First-principles data

| Formula | Symmetry | Case | Theory | Remark | Heat of formation [eV atom⁻¹] | measured |
|---|---|---|---|---|---|---|
| Au5Ga | P2_1/m | - | r2SCAN | - | -0.04 | - |
| NbPt9Al2 | P4/mmm | - | r2SCAN | - | -0.74 | - |
| Sr2Pt3AuPb4 | P-4m2 | - | LDA | doubtful: it includes the strain energy of another functional's geometry | -0.41 | - |
| Mg3RhCu2 | P4/mmm | - | HSE06 | - | -0.31 | - |
| Ca2TmPaO6 | R3 | - | r2SCAN | - | -3.69 | - |
| Cd2HgZn3Se6 | P3m1 | - | PET-OMat-S (machine-learned potential) | - | -0.57 | - |
| ZrTaIr2GeSb | P-4m2 | - | r2SCAN | - | -0.86 | - |
| SrHfO3 | R-3c | - | LDA | doubtful: it includes the strain energy of another functional's geometry | -3.79 | SrHfO3 (Pnma): formation enthalpy = -1784 kJ/mol (298 K, Kubaschewski's thermochemical tables) |
| CaNb2O6 | Fm-3m | - | r2SCAN+rVV10 | - | -3.02 | CaNb2O6 (Pbcn): formation enthalpy = -2664 kJ/mol (powder, 298.15 K) |
| Hf3Si | I4/mmm | - | r2SCAN | - | -0.27 | - |
| Mg14MnZn | Amm2 | - | r2SCAN | - | 0.02 | - |
| Cs6TaNbPo8 | P-43m | - | SCAN | - | -0.60 | - |
| Nb3VC2P2 | P3m1 | - | r2SCAN | - | -0.84 | - |
| Mg2SiGeP2As2 | P1 | P1 order with 50% unlike pairs | PBEsol | - | -0.30 | - |
| Co2Ni2Cu | P-3m1 | - | r2SCAN | - | 0.01 | - |
| ZnGa2SnN4 | Pc | - | HSE06 | - | -0.26 | - |
| AgMoTeO6 | P-31c | - | r2SCAN | - | -1.25 | - |
| ScIr2CuB2 | Cmmm | - | r2SCAN+D3(BJ)-ATM | - | -0.48 | - |
| Cr2CoGe | P4/mmm | - | rVV10 | - | 0.09 | - |
| ordered Zr0.75Ti0.25 | Imm2 | - | r2SCAN | - | 0.06 | - |
| Na2Zn3(SeO3)4 | C2/c | - | r2SCAN | - | -1.31 | - |
| ZrHf2GeO8 | Cm | - | r2SCAN | - | -3.29 | - |
| HfNb4Mo | Amm2 | - | SevenNet-0 (machine-learned potential) | - | -0.05 | - |
| PdGeTe3 | C2/m | - | SCAN | doubtful: it includes the strain energy of another functional's geometry | -0.17 | - |